Calculated properties

BaGeO₂(OH)₂ in Cc | r²SCAN | energy above the hull (EAH): 0.0 meV/atom | E_coh: 4.71 eV atom⁻¹ | density: 4.39 g/cc
YOF (yttrium oxide fluoride) in Pnma, (201) slab, OF termination above O, from the bulk band edges | r²SCAN | conduction band minimum below the vacuum level: 0.87 eV
Sr3Cu2O4Br2 in I4/mmm | r2SCAN+rVV10 | volume per atom: 17.1 Å^3/atom
Hf₃Ni₂CuZn₃ in P6̄2m | r²SCAN | interband ε2 averaged over 800–2500 nm: 29
OsAsSe in P2₁/c | HSE | average of the 6 shortest interatomic distances from the Os site: 2.463 Å
glassy Te₀.₅₃Si₀.₃₂S₀.₁₅ | r2SCAN with HSE06's shift (remark: a learned potential made the glass) | refractive index at 1550 nm: 2.628
BaZnF₄ (barium zinc fluoride) in Cmc2₁, Zn self-interstitial (Znᵢ) | DD-RSH-CAM (remark: further charges may be stable) | (2+/0) thermodynamic transition level above the valence band edge: 8.38 eV | (2+/0) thermodynamic transition level below the conduction band edge: 2.81 eV
wurtzite beryllia, ε = -3.6% along [11̄00], all other strain components zero | WC | computed bandgap: 7.80 eV; vs measured: unstrained BeO (wurtzite, P63mc): band gap 10.6 eV
C₂H₄FNO in P1̄ | PBE0 | computed smallest direct gap: 7.338 eV
BaBePH in P3m1 | HISS | computed bandgap: 2.38 eV
wurtzite copper(I) hydride | r2SCAN with spin–orbit coupling (remark: The undoped crystal's own electrons and holes change the coefficient by 10 μV/K or more up to 10¹⁸ per cm³ at 600 K and up to 10¹⁹ at 900 K, and the second set's often at heavier doping and lower temperature too. Those values hang on the gap, and on giving electrons and holes the same relaxation time. r2SCAN usually makes a gap too narrow. HSE06 gives these bands a gap of 1.46 eV) | undoped conductivity σ along lattice vector a divided by scattering time τ at 600 K: 0.0055 ×10¹⁸ per Ω m s | undoped conductivity σ along lattice vector a divided by scattering time τ at 900 K: 0.11 ×10¹⁸ per Ω m s | intrinsic electrical conductivity in the c direction divided by the relaxation time at 600 K: 0.026 ×10¹⁸ per Ω m s | intrinsic electrical conductivity in the c direction divided by the relaxation time at 900 K: 0.49 ×10¹⁸ per Ω m s
CuGa0.5B0.5Se2 in I-42d, random alloy | r²SCAN | ΔE_mix: 26.3 meV/atom | Ω (regular solution model): 0.420 eV per shared site | density: 5.64 g/cc | departure of the cell volume from Vegard's law (positive if larger): 0.0 %
Li₃CrO₄ (lithium chromate(V)) in P2₁2₁2₁ | r2SCAN+U and HSE06 | ε∞: 3.06 | ionic dielectric constant: 4.20 | index of refraction: 1.75 | birefringence: 0.042 | normal-incidence reflectivity from ε∞: 0.074 | electronic polarizability: 8.28 Å³ per formula unit
VCrAs₂ in Pmc2₁ | r²SCAN | shear modulus μ: 77 GPa | Young's modulus E: 181 GPa
ZrMo₂O₅ in P1̄ | r²SCAN | density: 6.48 g/cc | ΔE vs. competing phases: 78 meV/atom | E_coh: 6.41 eV atom⁻¹ | DOS at EF: 0.13 per eV per atom
glassy Zr₀.₆Ta₀.₄O₂.₂ | r2SCAN+rVV10 (remark: a learned potential made the glass) | mean Born effective charge (BEC) on oxygen atoms: -2.54 e | mean Born effective charge (BEC) on tantalum atoms: 6.00 e | mean Born effective charge (BEC) on zirconium atoms: 5.32 e